Simulation summary

Formula & Symmetry & Functional & Result & lab value \\
\hline
SmPdTl & P-62m & r2SCAN & EPC constant λ 0.50; relative contribution of the three lowest phonon branches to λ 24 %; superconducting T$_c$ without 4f moments 0.65 K; anisotropic superconducting T$_c$ neglecting 4f magnetic moments 0.68 K; superconducting transition temperature from the McMillan equation without 4f moments 0.75 K; critical temperature T$_c$ from the Allen–Dynes formula with the 4f electrons treated as nonmagnetic 0.76 K & - \\
Rh$_2$ThB$_2$C & I4/mmm & PBEsol + SOC & EPC constant λ 0.24; relative contribution of the three lowest phonon branches to λ 30 %; SC transition temperature (Tc) 0.00 K; anisotropic T$_c$ 0.00 K; phonon-enhanced Sommerfeld coefficient 3.4 mJ/(K² mol of formula units); N(E$_F$) for both spins 0.19 per eV per atom & - \\
Al$_2$Ba$_3$Ge$_2$ & Immm & r2SCAN & EPC constant λ 0.35; relative contribution of the three lowest phonon branches to λ 14 %; SC transition temperature (Tc) 0.00 K; anisotropic T$_c$ 0.00 K; phonon-enhanced Sommerfeld coefficient 8.9 mJ/(K² mol of formula units); N(E$_F$) for both spins 0.40 per eV per atom & - \\
Sc2AsTe & P63/mmc & PBEsol + SOC & EPC constant λ 0.21; relative contribution of the three lowest phonon branches to λ 14 %; SC transition temperature (Tc) 0.00 K; anisotropic T$_c$ 0.00 K; phonon-enhanced Sommerfeld coefficient 5.9 mJ/(K² mol of formula units); N(E$_F$) for both spins 0.52 per eV per atom & - \\
tantalum monoxide & Pm-3m & PBEsol + SOC & EPC constant λ 0.48; relative contribution of the three lowest phonon branches to λ 21 %; SC transition temperature (Tc) 1.3 K; anisotropic T$_c$ 1.5 K; superconducting transition temperature from the McMillan formula 1.5 K; Tc (Allen-Dynes) 1.5 K & - \\
WTa$_3$ & P4/mmm & PBEsol + SOC & EPC constant λ 0.64; relative contribution of the three lowest phonon branches to λ 37 %; SC transition temperature (Tc) 3.0 K; anisotropic T$_c$ 3.2 K; superconducting transition temperature from the McMillan formula 3.3 K; Tc (Allen-Dynes) 3.4 K & - \\
rock-salt scandium monosulfide & Fm-3m & r2SCAN & EPC constant λ 0.89; relative contribution of the three lowest phonon branches to λ 89 %; SC transition temperature (Tc) 8.5 K; anisotropic T$_c$ 9.2 K; superconducting transition temperature from the McMillan formula 8.8 K; Tc (Allen-Dynes) 9.2 K & electron–phonon coupling constant = 0.61 (rocksalt, ceramic, by McMillan's formula, specific heat with McMillan formula), superconducting temperature = 4.8 K (by specific heat, on a polycrystal) \\
BiY$_2$Sb & R-3m & PBEsol + SOC & EPC constant λ 0.13; relative contribution of the three lowest phonon branches to λ 27 %; SC transition temperature (Tc) 0.00 K; anisotropic T$_c$ 0.00 K; phonon-enhanced Sommerfeld coefficient 1.8 mJ/(K² mol of formula units); N(E$_F$) for both spins 0.17 per eV per atom & - \\
NiPo & P63/mmc & r2SCAN & EPC constant λ 0.44; relative contribution of the three lowest phonon branches to λ 32 %; SC transition temperature (Tc) 0.40 K; anisotropic T$_c$ 0.45 K; superconducting transition temperature from the McMillan formula 0.46 K; Tc (Allen-Dynes) 0.47 K & - \\